Computed values

With HSE06+D3(BJ), we obtain for Hf3Ti3S2Se10 (Cm, No. 8) a calculated E_gap of 0.6 eV.

With DFT (r2SCAN), we obtain for KLiBeF4 (P63, No. 173) a calculated E_gap of 7.8 eV.

With hybrid DFT (HSE06), we obtain for CaMg2H6 (P-31m, No. 162) a calculated E_gap of 4.4 eV.

With DFT (LDA), we obtain for KLiCdSe2 (I-4m2, No. 119) (in the unit cell of KLiMgSe2) a calculated E_gap of 1.2 eV.

Calculations on Sc2SbTe (R3m, No. 160) with DFT (LDA) yield a calculated E_gap of 0.0 eV.

With hybrid DFT (HSE06), we obtain for Sr4Bi2Se (I-42d) a calculated E_gap of 1.2 eV.

Calculations on ordered Mg0.125Cd0.875Te2 (R-3, No. 148) with hybrid DFT (HSE06) yield a calculated E_gap of 1.1 eV.

With LC-ωPBE, we obtain for YTlSSe (P-6m2) (-3.6% uniaxial strain along [0001]) a calculated E_gap of 5.9 eV.

Calculations on FeBAs2O6 (C2/c, No. 15) with hybrid DFT (HSE06) yield a calculated E_gap of 3.2 eV.

With r2SCAN+D3, we obtain for Mn5Si3O12 (Ia-3d, No. 230) (remark: D3 may have made this false) a calculated E_gap of 1.2 eV.

With hybrid DFT (HSE06), we obtain for Ba2AgUO6 (C2/m, No. 12) a calculated E_gap of 1.8 eV.

Calculations on ordered Sc0.5Ga0.25Al0.25N (I-4, No. 82) (+3% [110] uniaxial strain, lateral dimensions fixed) with evGW0@r2SCAN yield a calculated E_gap of 4.1 eV.

With hybrid DFT (HSE06), we obtain for CH3O7PrS (P43) (remark: 4f levels left out) a calculated E_gap of 6.4 eV.

Calculations on In5ICl4 (C2/m) with r2SCAN+rVV10 yield a calculated E_gap of 1.0 eV.

With G0W0 with spin-orbit coupling, we obtain for Sr3Al3Ge2SbO14 (P321, No. 150) a calculated E_gap of 6.6 eV.

With hybrid DFT (HSE06), we obtain for Be2Si7S16 (I-42m, No. 121) a calculated E_gap of 3.2 eV.

Calculations on Bi2ZnPtO6 (P21/c, No. 14) with DFT (r2SCAN) yield a calculated E_gap of 1.5 eV.

With hybrid DFT (HSE06), we obtain for Na4NiRhO6 (C2, No. 5) a calculated E_gap of 1.5 eV.

With WC, we obtain for Pt5Au (P4/mmm, No. 123) ((001) plane strained biaxially by +2.4%) a calculated E_gap of 0.0 eV.

With GW (G₀W₀@r2SCAN), we obtain for orthorhombic Sr2Ge (Pnma) a calculated E_gap of 0.9 eV.

Calculations on AlN (P42/mnm, No. 136) with hybrid DFT (HSE06) yield a calculated E_gap of 5.2 eV. When AlN (P63mc) is measured, the band gap is 6.02 eV.

With DFT (PBEsol), we obtain for Ni3Au2AgIn2 (Amm2) (on the lattice of Ni3Au2AgBi2) a calculated E_gap of 0.0 eV.

With HISS, we obtain for the (001) surface of Sc3Ag2Ga4 (C2/m) (14.5 Å film) a calculated E_gap of 0.0 eV.

With GLLB-SC, we obtain for SrTiN2O8 (C2/c, No. 15) a calculated E_gap of 4.0 eV.

With hybrid DFT (HSE06), we obtain for NaVP2S6 (Fdd2, No. 43) a calculated E_gap of 2.3 eV.

Calculations on KAsTeO6 (P312, No. 149) with hybrid DFT (HSE06) yield a calculated E_gap of 4.9 eV.

Calculations on an atomically thin sheet of gray As (4L) with DFT (LDA) yield a calculated E_gap of 0.0 eV. When bulk As (Cmce) is measured, the band gap is 0.29 eV (quoted from a scanning tunnelling study).

Calculations on Ca3SbBr3 (Pm-3m) with hybrid DFT (HSE06) yield a calculated E_gap of 2.5 eV.

With hybrid DFT (HSE06), we obtain for Cs4AuF (Cmcm) a calculated E_gap of 0.0 eV.

Calculations on ordered InP0.4As0.4Sb0.2 (Cm, No. 8) (under uniaxial strain of -0.8% in the [100] direction) with optPBE-vdW yield a calculated E_gap of 0.0 eV.

Calculations on Zr2NbSe4 (C2/m) with hybrid DFT (HSE06) yield a calculated E_gap of 0.0 eV.

With hybrid DFT (HSE06), we obtain for Ca2MgGe2 (C2/m, No. 12) a calculated E_gap of 0.0 eV.